[r²SCAN] CaNiO3 [P63/mmc]: calculated Eg = 1.58 eV
[r²SCAN] Mn3Ge2 [C2/m]: V/N = 16.3 Å3/atom
[r²SCAN+rVV10] PbSnO2 [P4/nmm]: calculated Eg = 0.63 eV
[GFN1-xTB (tight binding)] boron nitride [F-43m], -3% biaxial strain in the (110) plane, other dimensions held: electron effective mass m* = 0.70 mₑ
[r²SCAN] CuAl [P4/mmm]: D(E) averaged from about 0.2 eV below to about 0.2 eV above EF = 0.270 states/eV per atom, Fermi velocity averaged over the Fermi surface = 9.308 10⁵ m/s, orientationally averaged unscreened plasma frequency = 7.635 eV, ab-plane unscreened plasma frequency = 7.116 eV, free-carrier plasma energy in the c direction = 8.578 eV, orientation-averaged ρλ product = 9.303 10⁻¹⁶ Ω m²
[r²SCAN] BaZn2Sn2 [P4/nmm]: enthalpy of formation = -0.47 eV/atom
[PBEsol] B2 RuZr: V/N = 16.9 Å3/atom [expt.: volume = 17.16 Å³/atom (diffraction)]
[r²SCAN] ScTiC2 [R-3m]: magnetic moment per atom = 0.00 Bohr magnetons per atom
[PET-OMAD-S (machine-learned potential)] ZnAgSb [F-43m]: softest optical mode frequency at q = 0 (negative if unstable) = 89.19 1/cm
[PBEsol] InSb3Te6, sheet (remark: doubtful): EA = 4.64 eV
[r²SCAN] K2LaIO6 [P-31c]: volumetric mass density = 4.04 g cm⁻³, energy relative to competing phases = 64 meV atom⁻¹, cohesive energy = 4.19 eV/atom
[r²SCAN] YbBeSi [P63/mmc]: calculated Eg = 0.00 eV
[HSE06] Ba2GaTaO6 [R-3m]: calculated minimum vertical gap between the valence and conduction bands = 4.24 eV
[r²SCAN] YPd2Ge2 [I4/mmm], (103) slab: E_vac − EF = 4.18 eV
[PET-OMAD, quasi-harmonic to first order (on a structure that the potential relaxed and DFT didn't)] Mg2Pd2In [P4/mbm]: direction-averaged linear CTE at 300 K (MLIP) = 17.2 ×10⁻⁶ K⁻¹, αa(300 K) from a machine-learned interatomic potential = -7.6 ×10⁻⁶ K⁻¹, b-axis CTE at 300 K (ML potential) = -7.6 ×10⁻⁶ K⁻¹, αc (300 K, MLIP) = 66.8 ×10⁻⁶ K⁻¹
[PET-OMAD-S (machine-learned potential)] calcite-type gallium orthoborate: elastic modulus C44 = 74.69 GPa, Voigt-Reuss-Hill Poisson ratio ν_VRH = 0.275, aggregate compressional wave velocity VP = 8.241 km s⁻¹, transverse wave speed cT in a polycrystalline solid = 4.591 km s⁻¹, Debye temperature derived from elastic moduli = 742.5 K